Computed values

Calculations on KCuCoCl5 (#15) with r²SCAN+U+rVV10 yield a formation energy relative to the convex hull of 42 meV per atom and a crystallographic density D_x of 2.92 g/cm3.
With r²SCAN, we obtain for RbBi(SeO4)2 (#148) a formation energy relative to the convex hull of 16 meV per atom, a cohesion energy of 3.67 eV atom⁻¹, a crystallographic density D_x of 4.78 g/cm3 and a formation enthalpy with spin-orbit coupling of -1.056 eV atom⁻¹.
With r²SCAN, we obtain for HfZr2Pd4Sb4 (#121) a formation energy relative to the convex hull of 0.0 meV per atom, a cohesion energy of 4.84 eV atom⁻¹, a crystallographic density D_x of 8.42 g/cm3 and a formation enthalpy with spin-orbit coupling of -0.803 eV atom⁻¹.
Calculations on KNaBeCl4 (#11) with r²SCAN+rVV10 yield a formation energy relative to the convex hull of 2 meV per atom, a cohesion energy of 3.64 eV atom⁻¹ and a crystallographic density D_x of 2.16 g/cm3.
With r²SCAN, we obtain for Zn2SnO4 (Cmmm) a formation energy relative to the convex hull of 51 meV per atom, a cohesion energy of 4.19 eV atom⁻¹, a crystallographic density D_x of 6.36 g/cm3 and a formation enthalpy with spin-orbit coupling of -1.682 eV atom⁻¹. Measurements on Zn2SnO4 (spinel, Fd-3m) find a density of 6.393 g/cm³ (X-ray density).
Calculations on CaNb2N4 (#63) with r²SCAN yield a formation energy relative to the convex hull of 0.0 meV per atom, a cohesion energy of 6.12 eV atom⁻¹ and a crystallographic density D_x of 5.60 g/cm3.
Calculations on MnZn2H5 (Imm2) with r²SCAN yield a formation energy relative to the convex hull of 52 meV per atom, a cohesion energy of 2.22 eV atom⁻¹ and a crystallographic density D_x of 4.99 g/cm3.
Calculations on Nd7O5(SeO3)4Cl3 (P-1) with r²SCAN (remark: 4f levels left out) yield a formation energy relative to the convex hull of 0.0 meV per atom and a crystallographic density D_x of 5.46 g/cm3.
Calculations on K2CuCl2F2 (#64) with r²SCAN yield a formation energy relative to the convex hull of 0.0 meV per atom, a cohesion energy of 3.54 eV atom⁻¹ and a crystallographic density D_x of 2.96 g/cm3.
Calculations on K2NaPuCl6 (#14) with r²SCAN+rVV10 yield a formation energy relative to the convex hull of 35 meV per atom, a cohesion energy of 3.82 eV atom⁻¹, a crystallographic density D_x of 3.28 g/cm3 and a formation enthalpy with spin-orbit coupling of -2.351 eV atom⁻¹.
Calculations on RbK6O2 (#72) with r²SCAN+rVV10 yield a formation energy relative to the convex hull of 51 meV per atom, a cohesion energy of 2.10 eV atom⁻¹ and a crystallographic density D_x of 1.22 g/cm3.
Calculations on Rb2CuAuO4 (Amm2) with r²SCAN yield a formation energy relative to the convex hull of 12 meV per atom, a cohesion energy of 3.52 eV atom⁻¹, a crystallographic density D_x of 4.97 g/cm3 and a formation enthalpy with spin-orbit coupling of -1.015 eV atom⁻¹.
Calculations on RbKZn2As2 (P-3m1) with r²SCAN+rVV10 yield a formation energy relative to the convex hull of 0.0 meV per atom, a cohesion energy of 2.45 eV atom⁻¹ and a crystallographic density D_x of 4.20 g/cm3.
With r²SCAN+rVV10, we obtain for KLiCdS2 (#12) a formation energy relative to the convex hull of 34 meV per atom, a cohesion energy of 3.21 eV atom⁻¹ and a crystallographic density D_x of 3.03 g/cm3.
Calculations on RbPtAtO6 (#149) with r²SCAN yield a formation energy relative to the convex hull of 82 meV per atom, a crystallographic density D_x of 6.17 g/cm3 and a formation enthalpy with spin-orbit coupling of -0.615 eV atom⁻¹.
With r²SCAN, we obtain for Rb2SnO2 (#19) a formation energy relative to the convex hull of 0.0 meV per atom, a cohesion energy of 3.60 eV atom⁻¹, a crystallographic density D_x of 4.37 g/cm3 and a formation enthalpy with spin-orbit coupling of -1.514 eV atom⁻¹.
With r²SCAN+U, we obtain for Tl2Co(SO4)2·6H2O (P21/c) a formation energy relative to the convex hull of 0.0 meV per atom, a crystallographic density D_x of 3.78 g/cm3 and a formation enthalpy with spin-orbit coupling of -1.270 eV atom⁻¹.
Calculations on Rb2KGaSb2 (#72) with r²SCAN+rVV10 yield a formation energy relative to the convex hull of 10 meV per atom, a cohesion energy of 2.40 eV atom⁻¹, a crystallographic density D_x of 3.77 g/cm3 and a formation enthalpy with spin-orbit coupling of -0.537 eV atom⁻¹.
Calculations on CsBiSiS4 (#14) with r²SCAN+rVV10 yield a formation energy relative to the convex hull of 0.0 meV per atom, a cohesion energy of 3.89 eV atom⁻¹, a crystallographic density D_x of 4.24 g/cm3 and a formation enthalpy with spin-orbit coupling of -0.919 eV atom⁻¹. In the lab, it shows a density of 4.225 g/cm³ (monoclinic, 153 K, from X-ray cell).
With r²SCAN, we obtain for BaPtRhO6 (#149) a formation energy relative to the convex hull of 53 meV per atom, a cohesion energy of 4.59 eV atom⁻¹, a crystallographic density D_x of 6.47 g/cm3 and a formation enthalpy with spin-orbit coupling of -1.251 eV atom⁻¹.
With r²SCAN, we obtain for Na3ScAl2Se6 (#12) a formation energy relative to the convex hull of 56 meV per atom, a cohesion energy of 3.85 eV atom⁻¹ and a crystallographic density D_x of 4.09 g/cm3.
Calculations on Li2Ni(CO3)2·4H2O (#14) with r²SCAN+U+rVV10 yield a formation energy relative to the convex hull of 33 meV per atom and a crystallographic density D_x of 2.39 g/cm3.
Calculations on ZnTe with r²SCAN+rVV10 yield a formation energy relative to the convex hull of 0.0 meV per atom, a cohesion energy of 2.63 eV atom⁻¹, a crystallographic density D_x of 5.70 g/cm3 and a formation enthalpy with spin-orbit coupling of -0.525 eV atom⁻¹. Experimentally, ZnTe (F-43m) has a cohesive energy of 2.4 eV per atom, a density of 5.51 g/cm³ (300 K) and a formation enthalpy of -119.2 kJ/mol (experimental value from handbooks).
Calculations on Rb2KOBr (#123) with r²SCAN+rVV10 yield a formation energy relative to the convex hull of 30 meV per atom, a cohesion energy of 2.86 eV atom⁻¹ and a crystallographic density D_x of 3.34 g/cm3.